DFT results

revTPSS gives tetragonal Ti2Pt3Ga in P4/mmm (remark: doubtful) a DOS within ~0.2 eV of E_F of 0.969 states/eV per atom.
r2SCAN+rVV10 gives a (10-10) slab of hexagonal MgScNi in P-62m (12.1 Å film) a DOS within ~0.2 eV of E_F of 0.787 states/eV per atom.
PBEsol predicts that tetragonal HfAuSi2 in P4/nmm has a DOS within ~0.2 eV of E_F of 0.377 states/eV per atom.
PBEsol predicts that monoclinic Co2Ag2Rh3 in Cm (on the lattice of Co2Ag2Cu3) has a DOS within ~0.2 eV of E_F of 1.178 states/eV per atom, a spin polarisation near the Fermi level of -10.88 % and a largest local magnetic moment (spin contribution) of 1.694 Bohr magnetons.
SCAN gives MoPt2Au2 in P-3m1 (+1% uniaxial strain along [1-100]) a DOS within ~0.2 eV of E_F of 0.800 states/eV per atom.
OFR2 predicts that TiAg3 in P4/nmm has a DOS within ~0.2 eV of E_F of 0.348 states/eV per atom.
HSE06 gives In2AlSb3 in Cm a DOS within ~0.2 eV of E_F of 0.325 states/eV per atom.
HSE06 predicts that Pt2Ge in P63/mmc has a DOS within ~0.2 eV of E_F of 0.358 states/eV per atom.
LDA predicts that tetragonal MgRhCo2C in P4/mmm (remark: doubtful: the smearing may have much effect on the result) has a DOS within ~0.2 eV of E_F of 0.936 states/eV per atom, a spin polarisation near the Fermi level of -13.83 % and a largest local magnetic moment (spin contribution) of 0.205 Bohr magnetons.
HSE06 predicts that hexagonal tantalum disilicide has a DOS within ~0.2 eV of E_F of 0.262 states/eV per atom.
BEEF-vdW predicts that trigonal HfSeTe in P3m1 has a DOS within ~0.2 eV of E_F of 0.228 states/eV per atom.
TPSS predicts that trigonal Hf3NbCN3 in P3m1 (on the lattice of Hf3ZrCN3) has a DOS within ~0.2 eV of E_F of 0.232 states/eV per atom.
r2SCAN+SOC gives a (11-20) slab of rhombohedral Ta2NbWC3 in R3m (6.2 Å film) a DOS within ~0.2 eV of E_F of 0.541 states/eV per atom.
PBEsol gives triclinic Mo8CrW in P-1 a DOS within ~0.2 eV of E_F of 0.650 states/eV per atom.
LDA predicts that MgZnPbSnSe4 in P2/m (on the lattice of MgZnPbSnS4) has a DOS within ~0.2 eV of E_F of 0.073 states/eV per atom.
LDA gives D03 Fe3Ga (at 2 GPa) a DOS within ~0.2 eV of E_F of 0.980 states/eV per atom, an average Fermi velocity of 2.095 10⁵ m/s, a spin polarisation near the Fermi level of -4.99 % and a largest local magnetic moment (spin contribution) of 2.290 Bohr magnetons. Experimentally, Fe3Ga (Fm-3m) at ambient pressure has an ordered moment of 1.7 μB (for Fe).
r2SCAN+rVV10 predicts that tetragonal LaV2Si2C in P4/mmm (on the lattice of LaW2Si2C) has a DOS within ~0.2 eV of E_F of 0.674 states/eV per atom.
HSE06 gives tetragonal AlGaTe2 in P4/nmm (-0.5% biaxial strain in the (001) plane) (remark: doubtful: the k-mesh, or the interpolation on it, may be too coarse) a DOS within ~0.2 eV of E_F of 0.379 states/eV per atom.
r2SCAN+SOC gives PtCoO2 delafossite (-2% uniaxial strain along [1-100]) a DOS within ~0.2 eV of E_F of 0.118 states/eV per atom.
PBEsol+SOC gives tetragonal MgCuNi2C in P4/mmm a DOS within ~0.2 eV of E_F of 0.513 states/eV per atom.
r2SCAN+D3(BJ) gives Hf2SnS5Te in P3m1 (remark: doubtful: the average over energy may be far from the value at the Fermi level itself, and can even change the other way) a DOS within ~0.2 eV of E_F of 0.126 states/eV per atom.
SCAN gives tetragonal Sc2MgZn in P4/mmm (on the lattice of Sc2AgZn) a DOS within ~0.2 eV of E_F of 0.901 states/eV per atom and an average Fermi velocity of 2.609 10⁵ m/s.
LAK predicts that trigonal BaCaZn2Si2 in P-3m1 (on the lattice of BaCaZn2Ge2) has a DOS within ~0.2 eV of E_F of 0.129 states/eV per atom.
PBEsol gives Hf2RhCu3 in P4mm a DOS within ~0.2 eV of E_F of 0.503 states/eV per atom.